First-principles data

We ran r2SCAN+rVV10 on Ba2ZnSb2 (Ibam) and found that its cell volume per atom is 35.5 Å^3/atom. Experimentally, Ba2ZnSb2 (Ibam) has a volume of 35.37 Å³/atom (200 K, diffraction).
We ran r2SCAN on Pd2AgSi4 (R-3m) and found that its average net Bader charge per Pd atom is -1.13 e, its average net Bader charge per Ag atom is -0.02 e and its average net Bader charge per Si atom is 0.57 e.
When the (110) surface of CaBi2S2F4 (I4/mmm) is calculated with r2SCAN, the surface energy is 0.60 J/m^2.
When the (100) surface of TiNiGeSi (Pmn21) (3.8 Å thick film) is calculated with LDA, the average DOS within approximately ±0.2 eV of the Fermi level is 0.666 states/eV per atom.
When hcp Mg (P63/mmc) is calculated with r2SCAN, the bare intraband plasma frequency ħω_p is 7.38 eV, the smallest principal Drude plasma energy ħω_p is 7.17 eV, the ħω of the lowest plasmon is 10.98 eV, the plasmonic FOM (−Re ε/Im ε) at 633 nm is 4.0, the solar absorptance at zero transmittance is 10 % and the fraction of daylight transmitted by a 10-nm-thick film is 25 %.
When Sc2MnC3 (Pbam) is calculated with r2SCAN, the Mn-site V_zz is -3.35 ×10²¹ V/m², the quadrupole asymmetry parameter for manganese is 0.54, the Mn quadrupolar coupling magnitude is 26.7 MHz and the highest NQR transition frequency for Mn is 7.63 MHz.
When the (110) surface of Bi2O2(SO4) (C2/c) (top layer Bi, then Bi and 5 O) is calculated with r2SCAN, the outward shift δz of outer Bi atoms with respect to mid-slab is -0.26 Å.
When a Tl(Cl)^0 center (site 2 of 2) in AgCuTl2Cl6 (I4/mmm) (30-atom supercell, referenced to the pure elements) is calculated with rMS-RPBEl (remark: doubtful: it includes the strain energy of another functional's geometry), the energy of formation is -0.04 eV.
We ran r2SCAN+rVV10 on Rb2TmBiS4 (P2/m) and found that its first-neighbor distance r(Tm–S) is 2.73 Å, its first-neighbor distance r(Bi–S) is 2.83 Å and its first-neighbor distance r(Rb–S) is 3.25 Å.
We ran r2SCAN on Eu2(CN2)Cl2 (C2/m) (remark: without LO-TO splitting) and found that its top zone-centre optical mode is 2024 cm-1.
When K2TaSbO6 (P23) is calculated with DD-RSH-CAM with spin-orbit coupling, the calculated band gap is 6.80 eV.
When a Li(Cd) center in MgCdZn2Se4 (I-42m) is calculated with r2SCAN+rVV10 with HSE06 band edges (remark: further charges may be stable), the (0/-) acceptor level above the valence band is 0.43 eV and the (0/-) acceptor level below the conduction band is 2.00 eV.
We ran r2SCAN+rVV10 on MgV2S4 (Pnnm) and found that its E_form is -1.28 eV atom⁻¹.
When cubic double perovskite Sr2AlNbO6 is calculated with r2SCAN (remark: doubtful: two programs disagree under PBEsol), the lowest zone-center optical phonon frequency (negative if imaginary) is 43.13 cm-1.
We ran r2SCAN+D3(BJ) on AsSeCl (C2/m) and found that its reciprocal of the direction-averaged inverse hole effective mass is 0.756 m_e, its G_VRH is 10.23 GPa, its Hill Young's modulus E_H is 26.95 GPa and its Voigt-Reuss-Hill Poisson ratio ν_VRH is 0.318.
We ran GW (G0W0@PBEsol) on NaHCl2 (Pnnm) (+4.5% uniaxial strain along [010]) and found that its calculated band gap is 8.22 eV.